DFT results

* VHfCN (R3m, No. 160): WC density of states within about 0.2 eV of the Fermi energy 0.437 states/eV per atom, average Fermi velocity 4.112 10⁵ m/s
* Ca2AuBi (Cmcm, No. 63): DFT (r2SCAN) density ρ 6.48 g/cc, cohesive energy (E_coh) 3.29 eV/atom, DOS at EF 0.17 per eV per atom
* Ti2InC MAX phase: DFT (PBEsol) formation energy from the elements -0.75 eV/atom
* Zr3ICl2 (C2/m, No. 12): optB86b-vdW energy cost of exfoliation per unit area (ΔE_exf) 18.3 meV/Å^2
* ScNi2Si2 (I4/mmm): DFT (LDA) formation energy from the elements -0.88 eV/atom
* Li2MnN2 (P-3m1, No. 164): DFT (r2SCAN) density ρ 3.91 g/cc, formation energy with respect to competing phases -9 meV/atom
* NdCuSe2 (P2_1/c, No. 14): DFT (r2SCAN) (remark: 4f levels left out) theoretical energy gap 1.06 eV
* InAs structure under an imposed strain of +1.7%: DFT (PBEsol) excess energy over the binary phases 0.0 meV/atom
* In2Po2Te (Imm2, No. 44): hybrid DFT (HSE06) theoretical direct band gap 0.49 eV
* CoCuAl3 (P3m1, No. 156): DFT (r2SCAN) (remark: without LO-TO splitting) highest-frequency Γ mode without LO–TO splitting 390 cm-1
* Ba2LaVO6 (Cmc2_1, No. 36): DFT (PBE) total magnetic moment per atom 0.00 Bohr magnetons per atom
* cubic perovskite CsHgF3 (Pm-3m, No. 221): PET-OMAD-S (machine-learned potential) volume per atom 19.1 Å^3/atom [measured: volume 19.09 Å³/atom (diffraction)]